Task: estimate the AM05 result for wurtzite indium nitride.
Answer: volume 16 Å³/atom
When it is measured, the volume is 15.39 Å³/atom (diffraction).

Q: What does LDA+SOC give for antiperovskite La3InN (space group Pm-3m)?
A: The electronic DOS in a window of about ±0.2 eV centered on the Fermi energy is 0.509 states/eV per atom.

Q: What does r²SCAN+rVV10 give for Sr2NH (strontium nitride hydride) (space group R-3m)?
A: The density ρ is 4.05 g/cm3 and the cohesive energy is 3.56 eV atom⁻¹.

Task: estimate the GGA-PBEsol result for Nowotny–Juza lithium zinc phosphide (remark: without LO-TO splitting).
Answer: top zone-centre optical mode 385 cm^-1
In the lab, it shows a highest zone-centre phonon of 363 cm⁻¹ (Raman scattering).